Task: estimate the r2SCAN result for Ta2NbS4 (Pm, no. 6).
Answer: theoretical density 7.157 g cm⁻³, nearest-neighbor distance averaged over all atoms 2.476 Å, lattice constant a 9.661 Å, b-axis lattice constant 3.345 Å, lattice parameter c 9.662 Å and angle between the a and c axes of the conventional cell 119.9 °

Q: What does r²SCAN+U give for Zn2FeV3O8 (R-3m, no. 166)?
A: The V/N is 10.7 Å³ per atom.

Task: estimate the r²SCAN + SOC result for p-type conduction in ordered Ba0.2Ca0.8Se (C2/m, no. 12).
Answer: S at carrier concentration 1e+18 cm⁻³ and T = 600 K 591 μV/K, S at carrier concentration 1e+19 cm⁻³ and T = 600 K 394 μV/K, S at carrier concentration 1e+20 cm⁻³ and T = 600 K 205 μV/K and S at carrier concentration 1e+21 cm⁻³ and T = 600 K 67 μV/K

Q: What does r²SCAN+rVV10 give for RaGdAgSe3 (Cmcm, no. 63)?
A: The theoretical bandgap energy is 1.73 eV.

Task: estimate the r2SCAN result for Mg2Pt5CuB2 (P4/mbm).
Answer: hyperbolic window width 0.00 eV and mean ε2 over 800–2500 nm (interband only, no Drude term) 43

Q: What does LDA give for 1T-zirconium ditelluride (+3% uniaxial strain along [11-20])?
A: The density of states N(E) averaged over approximately EF ± 0.2 eV is 0.305 states/eV per atom, the average Fermi velocity is 4.112 10⁵ m/s, the energy difference ΔE with respect to the unstrained lattice is 5.587 meV atom⁻¹ and the uniaxial normal stress (compression negative) is 2.075 GPa.

Task: estimate the r²SCAN+U result for TbCrTeO6 (P-31c).
Answer: distance between the nearest tellurium and oxygen atoms 1.93 Å, distance between the nearest chromium and oxygen atoms 1.99 Å and distance between the nearest terbium and oxygen atoms 2.31 Å

Task: estimate the r²SCAN+rVV10 result for the (001) surface of Sm3Bi4 (P4/nmm).
Answer: surface energy per unit area 0.47 J/m²

Q: What does optB86b-vdW give for Na2ZnSn2S6 (Fdd2, no. 43)?
A: The lattice constant a is 13.045 Å, the b-axis lattice constant is 23.497 Å and the lattice parameter c is 7.252 Å.
Experimentally, it has a = 12.951, b = 23.58, c = 7.285 Å (293 K, diffraction, on the paper's own axes).

Q: What does r²SCAN + SOC give for V2MoRh (P4/mmm, no. 123)?
A: The magnetocrystalline anisotropy coefficient is 0.29 MJ/m³, the magnetic anisotropy energy (MAE) is 0.033 meV per magnetic atom and the magnetic polarization J (spin only) is 0.17 T.

Task: estimate the r²SCAN with HSE06 band edges result for a H(i) center in LiTlNd2Mo4O16 (C2/c, no. 15).
Answer: ZPL position for hole capture by a center of charge 0 2.54 eV, E_rel (h⁺ capture at q = 0) 1.04 eV, average vibrational quantum for hole capture by a center of charge 0 74 meV, classical hole capture barrier (q = 0) 0.54 eV, Eem (radiative h⁺ capture, initial charge 0) 1.50 eV and emission FWHM at 300 K for hole capture in charge state 0 0.69 eV

Task: estimate the HSE06 result for NaLiSrBr4 (Cm, no. 8).
Answer: lowest Γ-point phonon frequency excluding acoustic modes (imaginary reported as negative) 35.63 cm⁻¹

Task: estimate the PBEsol+DMFT at 600 K with a fixed double counting result for V2Pd2Pt (Immm).
Answer: share of the density of states projected onto magnetic ions at the poorer gap edge in dynamical mean-field theory (0 if there is no gap or a wide band sets it) 0.00 %

Q: What does r²SCAN+U give for MgMn2O4 (magnesium manganite) (Imma, no. 74)?
A: The shear modulus G is 63.8 GPa, the Young's modulus (Y) is 169 GPa, the transverse contraction ratio is 0.33, the theoretical density is 4.42 g cm⁻³, the modulus of hydrostatic compression is 162 GPa and the universal anisotropy index A^U is 0.70.
Experimentally, MgMn2O4 (tetragonal spinel, I41/amd) has a bulk modulus of 156 GPa (high-pressure synchrotron powder XRD).

Q: What does r²SCAN+rVV10 give for Na2BiAuCl6 (P1, no. 1)?
A: The effective mass of electrons is 1.30 m_e.

Task: estimate the a dielectric-dependent hybrid + SOC result for a Ba0.5Ca0.5TiO3/KTaO3 heterostructure, strained to SrTiO3 (001) (remark: this method failed a lab check: barrier for electrons).
Answer: CBO (KTaO3 relative to Ba0.5Ca0.5TiO3) 0.028 eV

Task: estimate the HSE06 result for PbGaNbO5 (C2/c, no. 15).
Answer: theoretical bandgap energy 3.42 eV

Q: What does PBEsol give for BeO (beryllium oxide) (P42/mnm, no. 136) (+1% uniaxial strain along [110])?
A: The lowest Γ-point phonon frequency excluding acoustic modes (imaginary reported as negative) is 182.2 cm⁻¹.

Q: What does r2SCAN give for SrAgAl3 (I4mm, no. 107)?
A: The Ag 4d PDOS per atom integrated over occupied states is 9.8, the EF-referenced center of mass of the occupied Ag 4d partial DOS is -5.58 eV, the Al 3p PDOS per atom integrated over occupied states is 2.4 and the EF-referenced center of mass of the occupied Al 3p partial DOS is -2.75 eV.

Task: estimate the r²SCAN+rVV10 and r²SCAN result for P2TeSe6 (R3, no. 146).
Answer: 15 component of the elastic stiffness tensor in Voigt notation -4.9 GPa

Q: What does r²SCAN+rVV10 give for Ta2PdSe2S4 (C2/m, no. 12)?
A: The plasma frequency ωp is 1.92 eV, the square root of the mean-square Fermi velocity is 4.11 ×10⁵ m/s, the ρ·λ is 62.1 ×10⁻¹⁶ Ω m², the minimum plasma frequency is 0.34 eV, the maximum Drude plasma frequency is 3.13 eV and the ρλ product along the best axis is 24.3 ×10⁻¹⁶ Ω m².

Task: estimate the r2SCAN result for orthorhombic bismuth tungstate (Pca21, no. 29) (at 300 K).
Answer: frequency ω at which the normalized cumulative κL of 100 nm grains reaches 50% 92 cm⁻¹ and frequency ω at which the normalized cumulative κL of 100 nm grains reaches 90% 459 cm⁻¹

Q: What does r²SCAN+D3(BJ) give for Mg8SeTe7 (Fmm2) (+1.5% biaxial strain in the (100) plane, other dimensions held)?
A: The effective mass of electrons is 0.21 m_e.

Q: What does r2SCAN give for NiGe2SeTe2 (I4/mmm, no. 139) (remark: not the ground state; doubtful)?
A: The V/N is 22.5 Å³ per atom.

Q: What does r²SCAN+U give for NiFe3V2(PO4)6 (P1)?
A: The shear modulus G is 39.8 GPa, the Young's modulus (Y) is 110 GPa, the transverse contraction ratio is 0.38, the theoretical density is 3.54 g cm⁻³, the modulus of hydrostatic compression is 152 GPa and the universal anisotropy index A^U is 1.1.

Q: What does HSE06 give for the (0 1 0) facet of InAl3AsSb3 (Cm, no. 8) (4.3 Å film)?
A: The theoretical bandgap energy is 2.10 eV.

Q: What does r²SCAN+U give for Ca3V10O25 (P1, no. 1)?
A: The energy separation to the next valence band of the same spin is 0.05 eV and the separation of the valence-band edges of the two spin channels is 2.21 eV.

Q: What does r2SCAN give for Hf2Ni3CuIn2 (P3m1, no. 156)?
A: The 11 component of the elastic stiffness tensor in Voigt notation is 246 GPa, the 12 component of the elastic stiffness tensor in Voigt notation is 117 GPa, the 13 component of the elastic stiffness tensor in Voigt notation is 95.4 GPa, the 33 component of the elastic stiffness tensor in Voigt notation is 240 GPa, the 44 component of the elastic stiffness tensor in Voigt notation is 56.6 GPa and the 14 component of the elastic stiffness tensor in Voigt notation is 3.1 GPa.

Task: estimate the r²SCAN+U result for MnSbO4 (I41md).
Answer: magnetic moment 0.67 μB/atom

Q: What does r2SCAN give for Ca3PdPt8 (R3m, no. 160)?
A: The optical reflectivity R at 450 nm is 56 %, the optical reflectivity R at 550 nm is 63 %, the optical reflectivity R at 633 nm is 64 % and the optical reflectivity R at 650 nm is 64 %.

Q: What does PBEsol give for Zn2SbTi3O8 (R-3m, no. 166)?
A: The density of states N(E) averaged over approximately EF ± 0.4 eV is 0.352 states/eV per atom.

Task: estimate the r²SCAN+rVV10 result for BaBS3 (P1, no. 1).
Answer: E_f -1.28 eV per atom